DFT results

Q: What does HSE06+SOC give for CsAuSe₃ in C2/c, #15?
A: The intrinsic thermopower along the most conductive direction at 900 K is -412 μV K⁻¹, the intrinsic Seebeck coefficient along the second most conductive axis at 900 K is -386 μV K⁻¹ and the S (undoped, third-best conducting axis, 900 K) is 0 μV K⁻¹.

Q: What does r2SCAN+rVV10 with HSE06 band edges give for the V_Hf defect in Hf₂TeS₆ in C2/m, #12 (at the chemical potential limit most favorable to the defect)?
A: The defect formation energy ΔHD,q (q = +2, EF = EV) is 0.90 eV, the defect formation energy ΔHD,q (q = +1, EF = EV) is 1.28 eV, the defect formation energy ΔHD,q (q = 0, EF = EV) is 1.33 eV, the defect formation energy ΔHD,q (q = -1, EF = EV) is 2.82 eV and the defect formation energy ΔHD,q (q = -2, EF = EV) is 3.86 eV.

Q: What does r2SCAN+rVV10 give for fcc copper (100) on top of cubic lanthanum aluminate (100) (remark: this method failed a lab check: work of separation)?
A: The separation work is 1.32 J/m2.

Task: estimate the r2SCAN+rVV10 result for InVTe₃ in C2/c, #15.
Answer: volume per atom 30.0 A^3/atom

Task: estimate the r2SCAN result for SrCoMnN2 in C2.
Answer: computed direct band gap 0.39 eV

Task: estimate the HSE06 result for CH₅ClNO₃PZn in P2₁/c, #14.
Answer: computed electronic band gap 6.65 eV

Q: What does r2SCAN give for CoNiPt₆ in P4/mmm, #123?
A: The reflectivity (450 nm) is 71 %, the reflectivity (550 nm) is 71 %, the reflectivity (633 nm) is 71 % and the reflectivity (650 nm) is 71 %.

Task: estimate the r2SCAN result for Rb₂PaO₄ in I4/mmm, #139.
Answer: O-projected spin moment magnitude from a calculation with spin-orbit coupling 0.07 μB and total spin magnetization with SOC 0.35 μB per formula unit

Task: estimate the BLYP result for EuIrGe₃ in I4mm, #107 (remark: in its own antiferromagnetic order).
Answer: magnetic moment 0.00 μB per atom
When it is measured, the saturation moment per atom is 1.4 μB (single crystal, in a saturating field, high-field magnetization).

Q: What does r2SCAN+rVV10 give for Rb2OsO2Cl4 in I4/mmm?
A: The enthalpy of formation is -1.54 eV per atom.

Q: What does r2SCAN+U give for BaLaBiNiO6 in P1?
A: The elastic constant C45 is -2.5 GPa, the elastic constant C46 is 2.6 GPa and the elastic constant C56 is -1.2 GPa.

Task: estimate the r2SCAN+rVV10 result for CrV3Se8 in R-3m.
Answer: enthalpy of formation -0.79 eV per atom

Task: estimate the the study of a defect (r2SCAN, against HSE06's band edges) result for the Mgᵢ defect in ordered Sn₀.₅Ge₀.₂₅Si₀.₂₅ in I4̄2d, #122.
Answer: defect formation energy at mid-gap under the most favorable growth conditions 1.68 eV and midgap interstitial formation energy E_form relative to the elemental phase 1.15 eV

Q: What does r2SCAN give for Rh₂FeGa in P4/mmm, #123?
A: The largest local moment is 3.40 μB, the μ_0M_s is 0.00 T, the absolute DOS spin polarization at EF is 0.00 % and the magnetic energy difference ΔE = E_other − EFM (lowest-energy other order) is -42 meV per magnetic atom.

Task: estimate the r2SCAN result for Ti2GaGe3 in Amm2.
Answer: elastic constant C44 85.6 GPa, elastic constant C55 86.7 GPa and elastic constant C66 117 GPa

Task: estimate the PBEsol result for Co₄PdFe in Pmm2, #25.
Answer: magnetic moment 1.61 μB per atom

Task: estimate the r2SCAN result for Ti₆WGa₅ in C2/m, #12.
Answer: volume per atom 15.6 A^3/atom

Task: estimate the r2SCAN with HSE06 band edges result for the V_P defect in chalcopyrite MgGeP₂ (at the chemical potential limit most favorable to the defect) (remark: further charges may be stable).
Answer: defect formation energy ΔHD,q (q = +3, EF = EV) 1.40 eV, defect formation energy ΔHD,q (q = +2, EF = EV) 1.46 eV, defect formation energy ΔHD,q (q = +1, EF = EV) 1.49 eV, defect formation energy ΔHD,q (q = 0, EF = EV) 2.23 eV, defect formation energy ΔHD,q (q = -1, EF = EV) 3.32 eV and defect formation energy ΔHD,q (q = -2, EF = EV) 5.73 eV

Task: estimate the r2SCAN result for La6Rh3Au in P21/m.
Answer: compression modulus 46 GPa

Q: What does PBEsol give for MgPt4ZnSb in P4/mmm (remark: without LO-TO splitting)?
A: The highest optical phonon frequency at Γ is 317 1/cm.

Q: What does r2SCAN+U give for CaV₂O₄ in P2₁/c, #14?
A: The √⟨u_a²⟩ of O at 298 K is 0.066 Å, the rms vibrational amplitude of O in the b direction at 298 K is 0.068 Å and the root mean square atomic displacement (O, ∥ c, 298 K) is 0.069 Å.

Task: estimate the HSE06 result for a nearest-neighbor Ge_Al–Ge_Al pair in alpha-Al₂O₃ in R3̄c, #167.
Answer: pairing energy (positive means attraction) for Ge_Al⁺¹ + Ge_Al⁺¹ → (Ge_Al-Ge_Al)⁺² -0.42 eV, pairing energy (positive means attraction) for Ge_Al⁻¹ + Ge_Al⁺¹ → (Ge_Al-Ge_Al)⁰ 0.67 eV and pairing energy (positive means attraction) for Ge_Al⁻¹ + Ge_Al⁻¹ → (Ge_Al-Ge_Al)⁻² -0.24 eV

Q: What does r2SCAN give for Ba₂TmReO₆ in Fm3̄m, #225?
A: The magnetic moment at the rhenium sites with 4f moments omitted is 0.92 μB and the magnetic moment at the oxygen sites with 4f moments omitted is 0.04 μB.

Task: estimate the r2SCAN result for SrLa₂HfO₆ in R3, #146.
Answer: static relative permittivity 18.8